Simulation summary

A sheet of W2Se3Te (C2/m) (2 layers) was studied in MACE-MPA-0+D3(BJ) (machine-learned potential), where its cleavage energy equals 0.57 J/m2.
Within r2SCAN+U, Zn2Fe3MoO8 (No. 166) is found to have a net moment of 0.86 μB/atom.
Within TPSS, half-Heusler MgAuSn (No. 216) is found to have an energy of formation of -0.41 eV/atom.
A sheet of AgCdSb3 (I4mm) (1 layer) was studied in MACE-MPA-0 (machine-learned potential) (remark: doubtful: it includes the strain energy of another functional's geometry), where its energy of formation equals 0.16 eV/atom.
A substitutional Pb impurity at the Bi site (PbBi) in ε-Bi2O3 (No. 56) was studied in r2SCAN, against HSE06's band edges, where its defect's deepest level, from the nearer band edge equals 0.85 eV, its defect's donor level, below the conduction-band bottom equals 2.42 eV and its dopant's acceptor level above the valence-band top equals 0.85 eV.
O3-NaScO2 (R-3m) (+1% biaxial strain in the (0001) plane) was studied in PET-OMat-S (machine-learned potential), where its mean lattice thermal conductivity at 300 K equals 8.395 W/(m K), its lattice thermal conductivity across the c axis at 300 K equals 10.24 W/(m K), its lattice thermal conductivity along the c axis at 300 K equals 4.705 W/(m K) and its mean lattice thermal conductivity at 300 K with a single isotope of each element equals 8.397 W/(m K).
ZrSnS4 (No. 164) was studied in DFT-PBE, where its hole mass (harmonic mean over directions) equals 0.742 m_e.
CsRbRe2O8 (No. 82) was studied in DFT (r2SCAN), where its volume equals 20.1 Å³/atom.
Within r2SCAN+rVV10, ZnIn2SiP4 (No. 121) is found to have a volume of 22.0 Å³/atom.
Within DFT-PBEsol, PtAl (No. 62) (remark: without LO-TO splitting) is found to have a top optical phonon of 330 cm-1.
YMgPb (No. 139) was studied in DFT (r2SCAN), where its lowest plasma frequency of any direction equals 2.19 eV, its highest plasma frequency of any direction equals 3.30 eV, its root-mean-square Fermi velocity equals 5.31 10⁵ m/s, its resistivity times mean free path equals 30.7 10⁻¹⁶ Ω m², its resistivity times mean free path, along the best axis equals 25.5 10⁻¹⁶ Ω m² and its resistivity times mean free path, along the worst axis equals 52.2 10⁻¹⁶ Ω m².
Within DFT (r2SCAN), ZrOSe (No. 129) is found to have an energy of formation of -2.61 eV/atom.
Ho3Ag2F11 (No. 6) was studied in DFT (r2SCAN), where its density equals 6.77 g/cm³.
Within DFT (r2SCAN), KAlICl3 (No. 33) is found to have a density of 2.41 g/cm³ and a cohesive energy of 3.39 eV/atom.
CaLaNi10 (No. 191) (double counting: fixed, kelvin: 600) was studied in PBEsol+DMFT at 600 K with a fixed double counting, paramagnetic, where its paramagnet's gap by DMFT equals 0.0 eV, its mass enhancement by DMFT equals 2.0, its electronic heat capacity coefficient γ by DMFT, per formula unit equals 93.4 mJ/(mol K²), its paramagnet's largest lasting local moment along one axis by DMFT equals 0.3 μB and its largest instantaneous local moment along one axis by DMFT equals 1.02 μB.
Within DFT (r2SCAN), NaBiS2 (No. 166) is found to have a volume of 23.9 Å³/atom.
Within r2SCAN+rVV10, KGa2AsSe2 (No. 115) is found to have a theoretical Kane energy of the transition across the least direct gap of 2.44 eV.
L12 ScAl3 (-4.5% biaxial strain in the (110) plane) was studied in DFT-PBEsol, where its electron-phonon coupling constant λ equals 0.194 and its electrons' mean free path at 300 K equals 23.19 nm.
GaAlSiO4 (No. 33) was studied in r2SCAN with independent particles and HSE06's gap, at long wavelengths, where its long-wave birefringence by independent particles equals 0.091 and its long-wave refractive index by independent particles equals 1.80.
The (10-10) surface of Ta2NbC3 (P-3m1) (8.2 Å film) was studied in DFT (LDA), where its density of states within about 0.2 eV of the Fermi level equals 0.354 states/eV per atom.
Within DFT-PBEsol, TiRuCN (No. 156) is found to have a volume of 9.8 Å³/atom.
MAX-phase Ti2CGe (-0.75% uniaxial strain along [0001]) was studied in DFT (r2SCAN), where its volume equals 13.2 Å³/atom.
W2TeO9 (No. 65) was studied in DFT-PBE, where its volume equals 15.1 Å³/atom.
Within r2SCAN+U, BeFeF4 (No. 63) is found to have a largest atomic moment of 3.43 μB, a magnetisation of 0.00 T and a lead of parallel spins over the best other order of -1 meV per magnetic atom.
LuOCl (No. 166) was studied in r2SCAN+D4, where its density equals 6.83 g/cm³ and its energy above competing phases equals -98 meV/atom.
Within DFT-PBEsol, rhombohedral Bi (at 4 GPa) is found to have a change in volume of -7.737 %.
AuI (I41/amd) was studied in r2SCAN+rVV10, where its net moment equals 0.00 μB/atom.
Within DFT-PBEsol, Ge3Si (No. 115) is found to have an elastic Debye temperature of 397.7 K.
Within DFT (r2SCAN), GdZnPO (No. 166) is found to have a shear modulus of 60 GPa and a Young's modulus of 152 GPa.
Ge2Sb2TeSe2S2 (No. 164) was studied in DFT (r2SCAN), where its electronic permittivity equals 28.32.
Within DFT (r2SCAN), SrGa2Se4 (No. 66) is found to have a density of 4.73 g/cm³, an energy above competing phases of 6 meV/atom and a cohesive energy of 3.75 eV/atom.
Within DFT (r2SCAN), CsCl-type VFe is found to have a largest atomic moment of 2.46 μB, a magnetisation of 0.37 T and a size of the spin polarisation at Fermi level of 31 %. In experiments on VFe (Pm-3m), the ordered moment is 0.9 μB (for Fe, ordered alloy, sublattice average, slight atomic disorder, neutron diffraction) and the saturation moment per atom is 0.41 μB (saturation magnetisation).